Q: What does DFT-LDA give for HfAg2Zn (Fm-3m)?
A: The heat of formation is -0.11 eV atom⁻¹.

Q: What does GGA-PBEsol give for U2Pd2Sn (P4/mbm)?
A: The heat of formation is -0.14 eV atom⁻¹.

Task: estimate the r²SCAN+rVV10 result for ErAgUS4 (Imma).
Answer: heat of formation -1.64 eV atom⁻¹

Task: estimate the HSE06 hybrid DFT result for Sn3Ge2Si7 (Cm).
Answer: heat of formation 0.12 eV atom⁻¹

Q: What does r²SCAN+rVV10 give for KNa2HfCl8 (P2/m)?
A: The heat of formation is -1.99 eV atom⁻¹.

Q: What does r2SCAN meta-GGA give for γ''-NbNi3?
A: The heat of formation is -0.27 eV atom⁻¹.
In experiments on NbNi3 (Pmmn), the formation enthalpy is -130 kJ/mol (by calorimetry).

Task: estimate the r2SCAN meta-GGA result for Ho5Ir4Si10 (P4/mbm).
Answer: heat of formation -0.96 eV atom⁻¹

Task: estimate the r²SCAN+rVV10 result for TaTeS (P21/m).
Answer: heat of formation -0.79 eV atom⁻¹